{"formula": "In5Mg3Ba2", "sg": "P-4m2, tetragonal", "xc": "r²SCAN", "DOS at the Fermi level [per eV per atom]": 0.39}
{"formula": "TaLiO2", "sg": "P6_3/mmc, hexagonal", "xc": "HSE06, on the structure from r2SCAN, of the electrons alone, at long wavelengths", "birefringence at the HSE06 level": 1.138, "refractive index from the HSE06 hybrid functional": 2.680}
{"formula": "interface of Sr0.5Pb0.5TiO3 with SrHfO3 (substrate: KTaO3(001))", "xc": "a dielectric-dependent hybrid + SOC", "valence-band edge of Sr0.5Pb0.5TiO3 above that of SrHfO3 [eV]": 1.40, "calculated band gap of Sr0.5Pb0.5TiO3 [eV]": 2.62, "calculated band gap of SrHfO3 [eV]": 6.31}
{"formula": "Ta4ScB6", "sg": "Cmmm, orthorhombic", "xc": "r²SCAN", "bulk modulus [GPa]": 276}
{"formula": "CrMo6V2", "sg": "P-3m1, trigonal", "xc": "r²SCAN", "partial DOS of V 3d states at EF per eV and V atom": 0.63, "partial DOS of Mo 4d states at EF per eV and Mo atom": 0.35, "partial DOS of Cr 3d states at EF per eV and Cr atom": 0.72}
{"formula": "CdZnTe2", "sg": "P-4m2, tetragonal", "case": "[110] axis strained uniaxially by -1.5%", "xc": "r2SCAN-L", "electron effective mass [m_0]": 0.10}
{"formula": "alpha-ZrBaF6", "xc": "r²SCAN", "energy above the convex hull [meV atom⁻¹]": 0.0, "atomisation energy per atom [eV per atom]": 5.80, "ρ_calc [g cm⁻³]": 5.01}
{"formula": "Sr2CaSb2", "sg": "P-3m1, trigonal", "xc": "vdW-DF3-opt1", "elastic tensor component C13 [GPa]": 22.33, "elastic tensor component C33 [GPa]": 49.62, "elastic tensor component C44 [GPa]": 21.10, "Poisson's ratio from the Hill-averaged bulk and shear moduli": 0.314, "vL (polycrystal) [km s⁻¹]": 3.545, "transverse wave speed cT in a polycrystalline solid [km s⁻¹]": 1.845}
{"formula": "Na2RuOsO6", "sg": "P21/c", "xc": "r²SCAN", "net magnetization [μ_B/atom]": 0.0}
{"formula": "Hf2BC", "sg": "Cmcm, orthorhombic", "xc": "r²SCAN", "unscreened Drude plasma energy [eV]": 4.09, "smallest principal value of unscreened ħω_p [eV]": 3.19, "ħω of the lowest plasmon [eV]": 20.92, "solar absorptance of an opaque sample [%]": 54, "VLT (10 nm film) [%]": 28, "width of the hyperbolic region [eV]": 0.08}
{"formula": "Sn4Ti6Hf", "sg": "R-3m, rhombohedral", "xc": "r²SCAN", "remark": "metallic, and in good metals electrons carry most of the heat", "ratio of bulk to shear moduli (K/G)": 2.45, "longitudinal wave speed cL [km s⁻¹]": 4.82, "sound velocity vT (shear mode) [km s⁻¹]": 2.48, "average sound speed v_avg [km s⁻¹]": 2.77, "θ_Debye [K]": 308, "κph,min [W/m·K]": 0.75}
{"formula": "TaAlBa2O6", "sg": "Fm-3m, cubic", "xc": "SevenNet-0 (machine-learned potential)", "modulus of rigidity (Hill average) [GPa]": 80.94, "VRH-averaged elastic modulus E [GPa]": 206.9, "elastic tensor component C11 [GPa]": 217.4, "elastic tensor component C12 [GPa]": 124.3, "elastic tensor component C44 [GPa]": 117.2, "Poisson's ratio from the Hill-averaged bulk and shear moduli": 0.278}
{"formula": "AgAuBi8", "sg": "C222", "xc": "PBEsol", "remark": "doubtful", "reflectance (589 nm) [%]": 67.60, "optical constant k at λ = 589 nm": 4.481}
{"formula": "ScSbSe3", "sg": "R3m", "xc": "r2SCAN+rVV10 and r2SCAN", "wavenumber of the most intense infrared band [cm^-1]": 208, "integrated intensity of the strongest infrared absorption band [km/mol]": 1060, "ΣI_IR [km/mol]": 2709, "highest longitudinal-optic (LO) polar mode frequency [cm^-1]": 286}
{"formula": "SnOs2Zr", "sg": "Fm-3m, cubic", "xc": "r²SCAN", "ρ_calc [g cm⁻³]": 14.43, "average nearest-neighbor distance ⟨dNN⟩ [angstrom]": 2.805, "a-axis lattice constant [angstrom]": 6.477, "⟨d⟩ from the Os site to its 8 NNs [angstrom]": 2.805}
{"formula": "BiIn", "sg": "I4/m, tetragonal", "xc": "r2SCAN+rVV10", "stiffness coefficient c11 [GPa]": 81.1, "stiffness coefficient c12 [GPa]": 18.0, "stiffness coefficient c13 [GPa]": 31.3, "stiffness coefficient c33 [GPa]": 89.1, "stiffness coefficient c44 [GPa]": 0.1, "stiffness coefficient c66 [GPa]": 11.8}
{"formula": "Ca2AgAu2", "sg": "P4/mbm", "xc": "r²SCAN", "real part of the relative permittivity at 633 nm": -14, "imaginary dielectric function ε2(633 nm)": 13}
{"formula": "IrGeP", "sg": "Pmn21", "xc": "r²SCAN", "low-frequency dielectric constant": 29}
{"formula": "Sn6Mn6Sm", "sg": "P6/mmm, hexagonal", "xc": "r²SCAN", "ρλ along the worst axis [×10⁻¹⁶ Ω m²]": 28.3, "spin polarization of the current [%]": 34}
{"formula": "film of Pt (001) on B-type pentoxide-type Nb2O5 (111)", "xc": "r2SCAN+rVV10 with HSE06 band edges", "n-type SBH [eV]": 1.04}
{"formula": "AgBiSnS3", "sg": "P21/m", "xc": "r2SCAN + SOC", "remark": "The undoped crystal's own electrons and holes change the coefficient by 10 μV/K or more up to 10¹⁸ per cm³ at 900 K, and the second set's often at heavier doping and lower temperature too. Those values hang on the gap, and on giving electrons and holes the same relaxation time. r2SCAN usually makes a gap too narrow. HSE06 gives these bands a gap of 1.23 eV", "σ/τ at zero doping and T = 600 K [×10¹⁸ per Ω m s]": 0.0011, "σ/τ at zero doping and T = 900 K [×10¹⁸ per Ω m s]": 0.041}
{"formula": "YLa3Se6", "sg": "P3m1, trigonal", "xc": "r²SCAN", "remark": "without LO-TO splitting", "ω_max(Γ) [cm^-1]": 195}
{"formula": "UZnBa2O6", "sg": "Fm-3m, cubic", "measured": "highest zone-centre phonon 762 cm⁻¹ (powder, Raman)", "xc": "r²SCAN", "remark": "has imaginary modes; without LO-TO splitting", "ω_max(Γ) [cm^-1]": 743}
{"formula": "AlInAs2 (100) [P-4m2] [zincblende (110)]/InGa3N4 (010) [Cm] [wurtzite (11-20)] interface", "xc": "r2SCAN+rVV10 with HSE06 band edges", "valence-band edge of AlInAs2 above that of InGa3N4 [eV]": 1.04, "conduction-band edge of AlInAs2 above that of InGa3N4 [eV]": 0.25}
{"formula": "CsCN3O6", "sg": "P2_1/c, monoclinic", "xc": "r²SCAN", "energy above the convex hull [meV atom⁻¹]": 473, "atomisation energy per atom [eV per atom]": 4.02, "ρ_calc [g cm⁻³]": 2.92}
{"formula": "Ti5In", "sg": "Cmmm", "xc": "r²SCAN", "bulk modulus [GPa]": 108}
{"formula": "TlBr2", "sg": "Pnna", "xc": "AMSET without the carriers' screening of phonons (r2SCAN's bands fitted to HSE06's, with spin-orbit coupling)", "ratio of POP to total scattering rate for holes in the pristine crystal at T = 600 K [%]": 93, "thermoelectric power factor (PF) anisotropy ratio, best/worst axis, with hole doping optimized for the best axis (AMSET, T = 600 K)": 1.8, "maximum p-type power factor along the best axis at 600 K from AMSET [μW/(cm K²)]": 0.4, "hole conductivity σp from AMSET (10¹⁹ holes/cm³, 600 K) [S/cm]": 0.00, "AMSET-calculated mobility at 600 K for a hole concentration of 10¹⁹ cm⁻³ [cm²/Vs]": 0.0}
{"formula": "InAsSe3", "sg": "Cmc2_1, orthorhombic", "xc": "rev-vdW-DF2", "formation energy per atom [eV per atom]": -0.3}
{"formula": "TaW3Mo4", "sg": "Immm", "xc": "r²SCAN", "interband contribution to ε2 at 3 eV": 22, "interband contribution to ε2 at 5 eV": 23}
{"formula": "Al2MgGeN4", "sg": "Pmn2_1, orthorhombic", "case": "temperature: 300, bands: hse06, carriers: holes, doping: 19", "xc": "r2SCAN's bands fitted to HSE06's (with spin-orbit coupling)", "Eg of the adopted band structure in HSE06 with spin-orbit interaction [eV]": 4.84}
{"formula": "Y3RbF10", "sg": "P6_3mc, hexagonal", "measured": "volume 13.91 Å³/atom (293 K, diffraction)", "xc": "r²SCAN", "V/N [Å³/atom]": 14}
{"formula": "BN (110) [F-43m]/GeTe (110) [Fm-3m] stack", "xc": "r2SCAN+rVV10", "work per unit area to separate the interface into two free surfaces [J/m²]": 0.304, "closest atomic contact across the interface [angstrom]": 3.28, "interface dipole [eV]": -0.0154}